Computed values

- Pd3SbP (P21/c): DFT (r2SCAN) energy above hull 77 meV/atom, cohesive energy 4.05 eV/atom, states at Fermi level 0.31 per eV per atom, unenhanced Sommerfeld coefficient 3.70 mJ/(mol K²), density 9.11 g/cm³, formation energy with spin-orbit coupling -0.393 eV/atom
- Ta<sub>12</sub>W (R-3m): DFT (r2SCAN) energy above hull 100 meV/atom, cohesive energy 7.88 eV/atom, states at Fermi level 0.57 per eV per atom, unenhanced Sommerfeld coefficient 17.6 mJ/(mol K²), density 16.29 g/cm³, formation energy with spin-orbit coupling 0.073 eV/atom
- Ca<sub>2</sub>MgZn (Cmcm): DFT (r2SCAN) energy above hull 11 meV/atom, cohesive energy 2.00 eV/atom, states at Fermi level 0.71 per eV per atom, unenhanced Sommerfeld coefficient 6.72 mJ/(mol K²), density 2.52 g/cm³
- 1T-NiTe<sub>2</sub> (P-3m1): r²SCAN+rVV10 energy above hull 0.0 meV/atom, cohesive energy 3.55 eV/atom, states at Fermi level 0.52 per eV per atom, unenhanced Sommerfeld coefficient 3.66 mJ/(mol K²), density 7.68 g/cm³, formation energy with spin-orbit coupling -0.243 eV/atom [lab value: Sommerfeld coefficient 5.7 mJ/(mol K²) (at low temperatures, from the heat capacity, on a single crystal), density 7.575 g/cm³ (melonite, X-ray density), formation enthalpy -21 kcal/mol (298 K)]
- Ni12Ga3Sn (P4/mmm): DFT (r2SCAN) energy above hull 8 meV/atom, cohesive energy 4.46 eV/atom, states at Fermi level 0.56 per eV per atom, unenhanced Sommerfeld coefficient 21.0 mJ/(mol K²), density 9.35 g/cm³, formation energy with spin-orbit coupling -0.234 eV/atom
- CrCu<sub>3</sub>S<sub>4</sub> (I-42m): DFT (r2SCAN) energy above hull 55 meV/atom, cohesive energy 3.86 eV/atom, states at Fermi level 0.45 per eV per atom, unenhanced Sommerfeld coefficient 8.48 mJ/(mol K²), density 4.38 g/cm³
- Au<sub>4</sub>Fe (I4/mmm): DFT (r2SCAN) energy above hull 31 meV/atom, cohesive energy 3.64 eV/atom, states at Fermi level 0.42 per eV per atom, unenhanced Sommerfeld coefficient 5.00 mJ/(mol K²), density 16.88 g/cm³, formation energy with spin-orbit coupling 0.022 eV/atom
- Bi<sub>3</sub>HfSr (Pbcm): r²SCAN+rVV10 energy above hull 22 meV/atom, cohesive energy 3.78 eV/atom, states at Fermi level 0.51 per eV per atom, unenhanced Sommerfeld coefficient 6.05 mJ/(mol K²), density 9.47 g/cm³, formation energy with spin-orbit coupling -0.528 eV/atom